Calculated properties

r²SCAN+U shifted to the HSE06 gap gives ordered Ba₀.₅Sr₀.₅Fe₂O₄ [#162] a direct absorption edge (α = 1 μm⁻¹) of 4.76 eV, a calculated absorption edge offset above Eg of 0.01 eV, a direct absorption edge (α = 10 μm⁻¹) of 4.83 eV, a linear absorption coefficient (direct transitions, 589 nm) of 0.00 per μm and an ideal solar cell efficiency η (thickness L = 0.5 μm, direct absorption) of 0.0 %. r²SCAN with HSE06 band edges predicts that ZrRh3 on AlAs(001) (remark: this method failed its lab check) has an n-type SBH of 0.67 eV and a p-type SBH of 1.33 eV. HSE06 + spin-orbit coupling predicts that electrons in YScO2Se [P21/m] has a S (600 K, doping 1e+18 cm⁻³) of -602 μV/K, a S (600 K, doping 1e+19 cm⁻³) of -405 μV/K, a S (600 K, doping 1e+20 cm⁻³) of -215 μV/K and a S (600 K, doping 1e+21 cm⁻³) of -74 μV/K. r²SCAN+rVV10 predicts that MgIn₄P₄Te [#156] has a volume per atom of 25.7 Å³/atom. HSE06 hybrid DFT predicts that Ca₇HgGe₁₆O₄₀ [#1] has a formation energy per atom of -2.04 eV atom⁻¹. r2SCAN meta-GGA predicts that SrCu₄Bi [#216] has a strontium electric field gradient (Vzz) of 0.00 ×10²¹ V/m², a copper electric field gradient (Vzz) of -5.34 ×10²¹ V/m², a Cu quadrupolar asymmetry parameter ηQ of 0.00, a magnitude of CQ(Cu) of 28.4 MHz, a position of the highest-frequency peak in the copper NQR spectrum of 14.2 MHz and a bismuth electric field gradient (Vzz) of 0.00 ×10²¹ V/m². r2SCAN meta-GGA gives Ru₅Rh [#8] a DOS within ~0.2 eV of EF of 0.828 states/eV per atom. r2SCAN meta-GGA gives Y2RhIrIn4 [Amm2] (remark: metallic, and in good metals electrons carry most of the heat) a B/G ratio of 3.06, a longitudinal sound velocity of 4.02 km s⁻¹, a transverse sound velocity of 1.92 km s⁻¹, a mean sound speed of 2.15 km s⁻¹, a characteristic Debye temperature Θ of 230 K and a lower limit of lattice thermal conductivity of 0.56 W/(m K). r²SCAN+rVV10 gives Al3NbO6 [P63/mmc] a total magnetic moment per atom of 0.00 μB/atom. r²SCAN+rVV10 predicts that Ag(111)/single-layer MoSe₂ has an unrelaxed W_sep of 0.711 J/m2, an interlayer distance of 2.76 Å, a work function Φ of the contact of 4.52 eV and a vacuum-level shift ΔE_vac upon sheet adsorption of -0.274 eV. Experimentally, BSBr (P21/c) has a volume of 26.09 Å³/atom (diffraction). r²SCAN+rVV10 gives BSBr [P212121] a volume per atom of 23.4 Å³/atom. r2SCAN meta-GGA gives ScZnGa [#194] an electron occupation of the 4p subshell per gallium atom of 3.1 and an occupied Ga 4p band center relative to the Fermi level of -2.54 eV.